| compound | symmetry | theory | result | expt. |
|---|---|---|---|---|
| GaCrNbO$_6$ | P4$_2$nm | r2SCAN+U | magnetic Curie temperature 16 K; T$_{MF}$ 20 K; Weiss temperature 20 K; magnon band width 10 meV; quadratic spin-wave dispersion coefficient 24 meV Å²; exchange stiffness coefficient 0.21 pJ/m | - |
| KMnVBr$_6$ | C2/c | r2SCAN+U+rVV10 | magnetic Curie temperature 8.3 K; T$_{MF}$ 24 K; Weiss temperature 16 K; magnon band width 8.9 meV | - |
| FeReF6 | C2/m | r2SCAN+U | magnetic Curie temperature 89 K; T$_{MF}$ 124 K; Weiss temperature -123 K; magnon band width 22 meV; quadratic spin-wave dispersion coefficient 302 meV Å²; exchange stiffness coefficient 1.1 pJ/m | - |
| Mn2Sc2O7 | Fd-3m | r2SCAN+U | magnetic Curie temperature 51 K; T$_{MF}$ 88 K; Weiss temperature 88 K; magnon band width 22 meV; quadratic spin-wave dispersion coefficient 20 meV Å²; exchange stiffness coefficient 0.44 pJ/m | Curie-Weiss temperature 77 K |
| Cr(SO$_4$)$_2$ | P1 | r2SCAN+U | magnetic Curie temperature 152 K; T$_{MF}$ 245 K; Weiss temperature 218 K; magnon band width 136 meV; quadratic spin-wave dispersion coefficient 224 meV Å²; exchange stiffness coefficient 1.3 pJ/m | - |
| Fr$_2$NaNiF$_6$ | I4/mmm | r2SCAN+U | magnetic Curie temperature 1.7 K; T$_{MF}$ 2.2 K; Weiss temperature 2.2 K; magnon band width 2.4 meV; quadratic spin-wave dispersion coefficient 6.9 meV Å²; exchange stiffness coefficient 0.02 pJ/m | - |
| NaTi3F10 | Fdd2 | r2SCAN+U | magnetic Curie temperature 24 K; T$_{MF}$ 37 K; Weiss temperature 37 K; magnon band width 36 meV; quadratic spin-wave dispersion coefficient 42 meV Å²; exchange stiffness coefficient 0.25 pJ/m | - |
| ScCrO4 | C2221 | r2SCAN+U | magnetic Curie temperature 32 K; T$_{MF}$ 45 K; Weiss temperature 45 K; magnon band width 46 meV; quadratic spin-wave dispersion coefficient 73 meV Å²; exchange stiffness coefficient 0.38 pJ/m | - |
| lindgrenite (Cu$_3$Mo$_2$O$_8$(OH)$_2$) | - | r2SCAN+U | magnetic Curie temperature 4.8 K; T$_{MF}$ 7.3 K; Weiss temperature 0.057 K; magnon band width 7.1 meV; quadratic spin-wave dispersion coefficient 34 meV Å²; exchange stiffness coefficient 0.06 pJ/m | - |
| Fr3CoF7 | Pbam | r2SCAN+U | magnetic Curie temperature 0.090 K; T$_{MF}$ 0.29 K; Weiss temperature 0.28 K | - |
| VCoNiPt | Pmmm | r²SCAN | magnetic Curie temperature 837 K; T$_{MF}$ 1080 K; Weiss temperature -951 K; magnon band width 610 meV | - |
| BaAg$_2$CrS$_4$ | I222 | r²SCAN | magnetic Curie temperature 8.4 K; T$_{MF}$ 11 K; Weiss temperature 11 K; magnon band width 5.0 meV; quadratic spin-wave dispersion coefficient 16 meV Å²; exchange stiffness coefficient 0.07 pJ/m | - |
| ScCoIn | Cmcm | r²SCAN | magnetic Curie temperature 437 K; T$_{MF}$ 562 K; Weiss temperature 562 K; magnon band width 419 meV | - |
| Ac$_3$Ni$_2$GaO$_9$ | P$\bar{3}$m1 | r²SCAN | magnetic Curie temperature 378 K; T$_{MF}$ 841 K; Weiss temperature 841 K; magnon band width 1000 meV | - |
| AgSeO4 | C2/c, #15 | r²SCAN | magnetic Curie temperature 29 K; T$_{MF}$ 39 K; Weiss temperature 39 K; magnon band width 36 meV; quadratic spin-wave dispersion coefficient 80 meV Å²; exchange stiffness coefficient 0.34 pJ/m | - |
| Ba4RhO6 | I4/mmm | r²SCAN | magnetic Curie temperature 123 K; T$_{MF}$ 481 K; Weiss temperature 481 K; magnon band width 637 meV | - |